DFT results

HfOs [Pm-3m] by GGA-PBEsol (remark: without LO-TO splitting) -> highest zone-center phonon 158 cm-1
LiCuO<sub>2</sub> [R-3m, rhombohedral], double counting: following, kelvin: 600 by PBEsol+DMFT at 600 K -> magnetic ions' share of the states at the poorer edge of the gap by DMFT, taken as 0 if there is no gap or a wide band sets it 39 %
Li<sub>3</sub>SI [R3, rhombohedral] by HSE06@PBE -> calculated smallest direct gap 4.492 eV
AlB2-type NbB2 [P6/mmm] by r²SCAN -> volume 9.2 Å³/atom
Nb-doped WSe<sub>2</sub> (10^20.65 cm⁻³) grown at 1100 °C with an anion share of 0.6 by HSE06 defect energies in mass action -> log10 of the holes per cm³ 20.65, supersaturation -0.260 eV
MoAlSi [P3212], no spin by r²SCAN -> shear modulus 131 GPa, Young's modulus 320 GPa
TiV<sub>3</sub> [P4/mmm, tetragonal] by GGA-PBE -> magnetic moment 0.00 μB/atom
CdZn<sub>2</sub>S<sub>2</sub>Te [P3m1, trigonal] by Stillinger-Weber (force field) -> lowest optical phonon at the zone centre (negative if imaginary) 66.66 cm⁻¹
BaMn<sub>2</sub>N<sub>2</sub> [I4/mmm, tetragonal] by r²SCAN -> energy above competing phases 12 meV/atom
MoMnPt<sub>2</sub> [P4/mmm, tetragonal] by r²SCAN -> volume 14.9 Å³/atom
Nb<sub>6</sub>AlSb [Pm-3, cubic] by r²SCAN (remark: the magnetic order is undecided) -> largest atomic moment 0.11 μB, magnetisation 0.10 T, size of the spin polarisation at Fermi level 16 %, lead of parallel spins over the best other order 3 meV per magnetic atom
BaSnS2 [Cc] by r²SCAN+rVV10 -> volume 29.4 Å³/atom [observed: BaSnS2 (P21/c): volume = 28.57 Å³/atom (diffraction)]
La2Hf3O9 [Pmc21] by r²SCAN -> formation energy -3.78 eV/atom
Cu2BeSiSe4 [I-4] by r²SCAN -> volume 19.6 Å³/atom
YZr<sub>3</sub>S<sub>6</sub> [C2/m, monoclinic] by r²SCAN -> width of the clear window above the lowest plasmon 0.49 eV, width of the hyperbolic range of photon energy 0.72 eV, chroma C* 19, lightness L* 51, redness a* -4, yellowness b* -19
LaIn<sub>3</sub> [Pm-3m, cubic] by r²SCAN (remark: doubtful) -> mean Fermi velocity 6.167 10⁵ m/s
AlSeI [Pmn2<sub>1</sub>, orthorhombic] by HSE06 -> calculated least direct gap 2.64 eV
molybdenum diselenide [P6<sub>3</sub>/mmc, hexagonal] by a calculation of effective masses (r²SCAN on HSE06+D3's structure, without spin-orbit coupling) -> mean hole mass 0.83 mₑ, density-of-states mass of the electrons 1.65 mₑ, electron mass in the lightest direction 0.45 mₑ, electron mass in the heaviest direction 0.54 mₑ, electrons' distance to the next band at their edge 1.07 eV, density-of-states mass of the holes 0.87 mₑ [observed: MoSe2 (P63/mmc): hole mass = 0.6 m_e (monolayer, 80 K, micro-ARPES), electron mass = 0.8 m_e (monolayer)]
chromium tritelluride [R-3, rhombohedral] by r²SCAN+rVV10 -> density 6.67 g/cm³, energy above competing phases 182 meV/atom, cohesive energy 2.92 eV/atom, states at Fermi level 0.63 per eV per atom
AgAuTe<sub>2</sub> [P-3m1, trigonal] by r²SCAN+rVV10 -> mean absorption of a small sphere in water from 700 to 1350 nm 5.5 μm² per μm³, mean absorption of a small sphere in water from 400 to 700 nm 26.5 μm² per μm³
Mg2Pt [P6222] by GGA-PBEsol -> volume 18.6 Å³/atom
BeZnS2 [P-4m2] by GGA-PBE -> lowest optical phonon at the zone centre (negative if imaginary) 145.8 cm⁻¹, mean electronic relative permittivity 5.592, long-wavelength refractive index (mean over directions) 2.365, birefringence (extraordinary less ordinary index) 0.027
orthorhombic nickel diselenide by a test of r²SCAN's magnetic order (no splitting calculated) -> mean altermagnetic splitting in HSE06 0.000 eV
Ca3NSb [Pm-3m], -1.6% uniaxial strain along [001] by GGA-PBEsol -> longitudinal speed of sound in a polycrystal 5.973 km/s, transverse speed of sound in a polycrystal 3.759 km/s, elastic Debye temperature 440.1 K
Ga3IrSeS2 [Cm] by HSE06 -> calculated least direct gap 2.73 eV
RbAuH<sub>2</sub> [I4/mcm, tetragonal] by r²SCAN+rVV10 -> formation energy -0.30 eV/atom
Cr<sub>2</sub>SeCl<sub>8</sub> [C2/m, monoclinic], double counting: following, kelvin: 600 by PBEsol+DMFT at 600 K -> magnetic ions' share of the states at the poorer edge of the gap by DMFT, taken as 0 if there is no gap or a wide band sets it 50 %, mean lasting moment of the Cr atoms by DMFT 3.0 μB
AlB2-type magnesium diboride [P6/mmm, hexagonal] by r²SCAN -> resistivity times mean free path, ρλ (in the basal plane) 8.629 10⁻¹⁶ Ω m², resistivity times mean free path, ρλ (along c) 11.04 10⁻¹⁶ Ω m²
beta-lead(II) oxide by evGW0 -> calculated band gap 3.04 eV [observed: band gap = 2.8 eV (massicot)]
IrCuAl [F-43m, cubic] by GGA-PBEsol -> lowest optical phonon at the zone centre (negative if imaginary) 179.5 cm⁻¹
Ti<sub>4</sub>NiBe [P4/mmm, tetragonal] by the learned potential PET-OMATPES, at its own relaxed structure and not DFT's -> volume in a learned potential, at its own relaxed structure 14.44 Å³ per atom, formation energy in a learned potential, at its own relaxed structures -0.195 eV per atom, energy above rivals in a learned potential, at its own relaxed structures 19 meV per atom
Pt2Si [I4/mmm] by PET-OMat-S (machine-learned potential) -> volume 15.7 Å³/atom [observed: volume = 15.49 Å³/atom (diffraction)]